{"formula": "hexagonal terbium indate", "sg": "P6_3cm, #185", "xc": "PBE0", "atomic volume [Å^3/atom]": 14.1, "lab value": "volume 14.14 Å³/atom (273 K, diffraction)"}